DFT results

| compound | symmetry | system | method | remark | result | experiment |
|---|---|---|---|---|---|---|
| Co2GaF7 | P-1 | - | r²SCAN+U | - | density ρ 4.61 g/cm³; energy relative to the most stable decomposition products 12 meV per atom | - |
| US2Br2 | C2/m | - | DFT-HSE06 | - | calculated lowest direct bandgap 2.74 eV | - |
| Ga5Al2 | P4/mbm | - | DFT-r2SCAN | metallic, and in good metals electrons carry most of the heat | bulk-to-shear modulus ratio 4.00; longitudinal speed of sound 3.97 km s⁻¹; transverse acoustic velocity 1.72 km s⁻¹; average speed of sound 1.94 km s⁻¹; Debye temperature TD 223 K; minimal lattice thermal conductivity (k_min) 0.61 W m⁻¹ K⁻¹ | - |
| Cs2LiPuI6 | C2/m | - | r²SCAN+rVV10 | - | mean on-site force constant Φii of Cs 12 N/m; mean on-site force constant Φii of Li 18 N/m; mean on-site force constant Φii of Pu 129 N/m; mean on-site force constant Φii of I 42 N/m | - |
| rutile SnO2 | - | Sb–Zn defect pair (Sb_Sn–Zn_Sn) | DFT-r2SCAN | - | complex binding energy (Sb_Sn^{+1} + Zn_Sn^{-1} -> (Sb_Sn-Zn_Sn)^{0}, isolated defects minus complex) 0.59 eV; complex binding energy (Sb_Sn^{+1} + Zn_Sn^{-2} -> (Sb_Sn-Zn_Sn)^{-1}, isolated defects minus complex) 1.01 eV | - |
| Zr4InSi | P4/mcc | - | DFT-r2SCAN | - | electronic density of states at the Fermi level N(EF) 0.81 per eV per atom | - |
| YAu2Bi | Fm-3m | - | DFT-r2SCAN | - | calculated E_gap 0.0 eV | - |
| L12 Ni3Sn | - | - | PBEsol with spin–orbit coupling | - | bulk resistivity at room temperature 33 μΩ·cm | Ni3Sn (P63/mmc): resistivity 6.5 μΩ cm (single crystal, 300 K, resistivity with current along c) |
| NbNiGa | F-43m | - | DFT-r2SCAN | - | electron–LO-phonon coupling constant αe 0.096; binding energy of the electron polaron 3.6 meV; conduction-band polaron mass 0.44 mₑ; Fröhlich α (holes) 0.066; polaronic binding energy of a hole 2.5 meV; hole effective mass including the polaron correction 0.22 mₑ | - |
| Ga2RuO5(O2) | P1 | - | r²SCAN+rVV10 | - | largest local moment 0.67 μ_B; μ0M 0.00 T; Fermi-level spin polarization magnitude 0.00 % | - |
| FrCeS2 | R-3m | - | r²SCAN+rVV10 | - | in-plane (ab) hole effective mass 26 mₑ | - |
| NaLiB2C2 | P-6m2 | +1% uniaxial strain parallel to [0001] | HSE06@PBE | - | calculated min. direct gap 1.851 eV | - |
| BaReF8 | P4/nmm | - | DFT-HSE06 | - | largest absolute integrated magnetization in any Re atomic sphere 0.51 μ_B | - |
| La3RhSn | Amm2 | - | DFT-r2SCAN | - | μ0M 0.018 T; spin polarisation P(EF) -10 % | - |
| Sr2ScMoO6 | P2_1/c | - | r²SCAN+U | - | G 80.8 GPa; elastic modulus 208 GPa; Poisson's ratio 0.28; density ρ 5.30 g/cm³; incompressibility K 160 GPa; universal elastic anisotropy index 0.10 | - |
| Ba2PtIn3 | Cm | - | DFT-r2SCAN | - | elastic constant C46 5.4 GPa | - |